{"formula": "CaYRhGe2", "sg": "C2/m", "xc": "r²SCAN", "states at the Fermi level per eV per atom of its element (Ca 3d)": 0.27, "states at the Fermi level per eV per atom of its element (Y 4d)": 0.54, "states at the Fermi level per eV per atom of its element (Rh 4d)": 0.47, "states at the Fermi level per eV per atom of its element (Ge 4s)": 0.016, "states at the Fermi level per eV per atom of its element (Ge 4p)": 0.29}
{"formula": "HfTiMoAu", "sg": "P4/nmm", "xc": "r²SCAN", "formation energy [eV/atom]": -0.36}
{"formula": "Ba2LaNbO6", "sg": "Fm-3m", "xc": "r²SCAN", "formation energy [eV/atom]": -3.27}
{"formula": "ScHf3Zr2N6", "sg": "C2/m", "xc": "r²SCAN", "bulk modulus [GPa]": 261}
{"formula": "TiPdP", "sg": "Pnma", "xc": "r²SCAN", "elastic constant (C44) [GPa]": 64.3, "elastic constant (C55) [GPa]": 75.1, "elastic constant (C66) [GPa]": 102}
{"formula": "La8IrPt5", "sg": "I-4", "xc": "r²SCAN", "density [g/cm³]": 9.95}
{"formula": "Sr6ZrO8", "sg": "Fm-3m", "xc": "r²SCAN", "energy above hull [meV/atom]": 19, "cohesive energy [eV/atom]": 5.77, "density [g/cm³]": 4.74}
{"formula": "ZnS", "sg": "P3m1", "xc": "r²SCAN", "largest longitudinal e [C/m²]": 0.16, "largest longitudinal d [pC/N]": 1.6, "largest shear d [pC/N]": 2.7, "size of hydrostatic d [pC/N]": 0.0, "largest longitudinal g [mV m/N]": 20.6, "largest thickness coupling k2 [%]": 0.2}
{"formula": "Ga5As3Se3", "sg": "Pmm2", "xc": "r²SCAN+rVV10 and r²SCAN", "electron Frohlich coupling": 0.207, "electron polaron binding [meV]": 5.6, "electron polaron mass [m_e]": 0.11}
{"formula": "SrIrZn", "sg": "Imma", "xc": "GGA-PBEsol", "remark": "without LO-TO splitting", "highest zone-center phonon [cm-1]": 196}
{"formula": "pyrite-type lead dioxide", "case": "p-type conduction", "xc": "r²SCAN+SOC", "remark": "The undoped crystal's own electrons and holes change the coefficient by 10 μV/K or more up to 10²¹ per cm³ at 300 K, up to 10²¹ at 600 K and up to 10²¹ at 900 K, and the second set's often at heavier doping and lower temperature too. Those values, of which some even have their sign reversed, hang on the overlap, and on giving electrons and holes the same relaxation time. r2SCAN can close a real gap. HSE06 gives these bands no gap", "Seebeck coefficient at 600 K (doping 1e+18 per cm³) [μV/K]": -22, "Seebeck coefficient at 600 K (doping 1e+19 per cm³) [μV/K]": -19, "Seebeck coefficient at 600 K (doping 1e+20 per cm³) [μV/K]": 12, "Seebeck coefficient at 600 K (doping 1e+21 per cm³) [μV/K]": 150}
{"formula": "vanadium nitride", "sg": "I4_1md", "xc": "r²SCAN+SOC", "remark": "The undoped crystal's own electrons and holes change the coefficient by 10 μV/K or more up to 10¹⁹ per cm³ at 300 K, up to 10²⁰ at 600 K and up to 10²⁰ at 900 K, and the second set's often at heavier doping and lower temperature too. Those values hang on the gap, and on giving electrons and holes the same relaxation time. r2SCAN usually makes a gap too narrow. HSE06 gives these bands a gap of 0.34 eV", "undoped conductivity over relaxation time (300 K) [×10¹⁸ per Ω m s]": 0.89, "undoped conductivity over relaxation time (600 K) [×10¹⁸ per Ω m s]": 5.2, "undoped conductivity over relaxation time (900 K) [×10¹⁸ per Ω m s]": 12}
{"formula": "garnet-type Na1.5Li1.5ScF6", "xc": "r²SCAN", "remark": "without LO-TO splitting", "highest zone-center phonon [cm-1]": 608}
{"formula": "Ca3Mn2Si4O14", "sg": "C2/c", "case": "at 600 K", "xc": "r²SCAN+U", "frequency below which heat is carried (50%) [cm-1]": 89, "frequency below which heat is carried (90%) [cm-1]": 518}
{"formula": "CsAuS3", "sg": "C2/c", "case": "at 300 K", "xc": "r²SCAN+rVV10", "median speed (heat carriers along the best direction) [km/s]": 1.2, "median lifetime (heat carriers along the best direction) [ps]": 4.2}
{"formula": "Ce2VCdAs2O2", "sg": "P-4m2", "xc": "r²SCAN", "field gradient Vzz (V) [×10²¹ V/m²]": 1.05, "quadrupole coupling size (V) [MHz]": 1.32, "highest NQR line (V) [MHz]": 0.283, "field gradient Vzz (Cd) [×10²¹ V/m²]": 3.90, "field gradient's asymmetry (Cd)": 0.00}
{"formula": "La8SiSe4S3", "sg": "R-3m", "xc": "r²SCAN+rVV10", "volume [Å³/atom]": 27.4}
{"formula": "rhombohedral aluminum carbide", "xc": "GW (G0W0@r²SCAN)", "computed band gap [eV]": 2.40, "measured": "band gap = 3.0 eV (approximate value)"}
{"formula": "Cu2CdSiSe2Te2", "sg": "Fmm2", "xc": "MS2", "computed smallest direct gap [eV]": 0.456}
{"formula": "Zn2MnTe3 (010)", "sg": "Cc", "case": "Zn2Te2 termination above ZnMnTe2, from the bulk band edges", "xc": "HSE", "surface electron affinity [eV]": 3.17}
{"formula": "Ba8PtAu2In", "sg": "P2/m", "xc": "r²SCAN", "plasma frequency [eV]": 1.74, "rms Fermi velocity [×10⁵ m/s]": 2.61, "resistivity times mean free path [×10⁻¹⁶ Ω m²]": 45.3, "lowest plasma frequency [eV]": 1.64, "highest plasma frequency [eV]": 1.91, "resistivity times mean free path along best axis [×10⁻¹⁶ Ω m²]": 37.7}
{"formula": "orthorhombic zinc silicon nitride", "sg": "Pna2_1", "xc": "r²SCAN", "bulk modulus [GPa]": 214}
{"formula": "MgSc3Rh3Zn2", "sg": "Amm2", "xc": "r²SCAN", "density of states within about 0.2 eV of the Fermi level [states/eV per atom]": 0.584}
{"formula": "post-perovskite sodium zinc fluoride", "sg": "Cmcm", "xc": "r²SCAN shifted to the HSE06 gap", "refractive index at 589 nm (along a)": 1.46, "refractive index at 589 nm (along b)": 1.45, "refractive index at 589 nm (along c)": 1.45, "measured": "NaZnF3 (Pnma): refractive index = 1.44 (powder, at 589 nm, grain immersion in white light)"}